Simulation summary

Task: estimate the r²SCAN+SOC result for tetragonal InLu (P4/mmm, #123).
Answer: density of states within about 0.4 eV of the Fermi level 0.651 states/eV per atom

Q: What does rev-vdW-DF2 give for the point defect Li_Pd in delta-Al3Pd2 (P-3m1, #164) (site fraction 1/18)?
A: The density of states within about 0.4 eV of the Fermi level is 0.243 states/eV per atom.

Q: What does PBEsol give for the point defect As_Si in tetragonal Rh4YSi2 (P42/mnm, #136) (site fraction 1/8)?
A: The density of states within about 0.4 eV of the Fermi level is 0.636 states/eV per atom.

Q: What does optPBE-vdW give for Cd5Sn3Se8 (R-3m) (+3% biaxial strain in the (0001) plane)?
A: The density of states within about 0.4 eV of the Fermi level is 0.165 states/eV per atom, the energy relative to the unstrained cell is 10.77 meV/atom and the mean in-plane stress, positive in tension is 2.283 GPa.

Q: What does LDA give for the neutral point defect V_Pd in tetragonal Al5PdY (P4/mmm, #123) (28-atom host supercell)?
A: The density of states within about 0.4 eV of the Fermi level is 0.339 states/eV per atom.

Q: What does r²SCAN+rVV10+SOC give for substitutional vanadium on the molybdenum site (6-fold site) in monoclinic ordered W0.5Mo4.5Ge3 (C2, #5) (site fraction 1/18)?
A: The density of states within about 0.4 eV of the Fermi level is 0.618 states/eV per atom.

Task: estimate the vdW-DF-cx result for hexagonal Co6TiP4 (P-6m2, #187).
Answer: density of states within about 0.4 eV of the Fermi level 0.798 states/eV per atom

Task: estimate the PBEsol result for orthorhombic CoRhAg (Pmm2, #25).
Answer: density of states within about 0.4 eV of the Fermi level 1.142 states/eV per atom, spin polarisation near the Fermi level -26.00 % and largest spin moment on one atom 1.805 μB

Q: What does r²SCAN-L give for AlB2-type WB2?
A: The density of states within about 0.4 eV of the Fermi level is 0.448 states/eV per atom.

Task: estimate the LDA result for tetragonal AgPt5Si (P4/mmm, #123).
Answer: density of states within about 0.4 eV of the Fermi level 0.734 states/eV per atom

In experiments on Co2B (I4/mcm), the ordered moment is 0.8 μB (tetragonal CuAl2-type, for Co).
Task: estimate the r²SCAN+rVV10 result for tetragonal Co2B (I4/mcm, #140).
Answer: density of states within about 0.4 eV of the Fermi level 0.644 states/eV per atom, spin polarisation near the Fermi level -60.41 % and largest spin moment on one atom 1.444 μB

Task: estimate the HSE06 result for a neutral N vacancy (site 5 of 7) in InGa7N7As (Pm) (32-atom cell).
Answer: density of states within about 0.4 eV of the Fermi level 0.096 states/eV per atom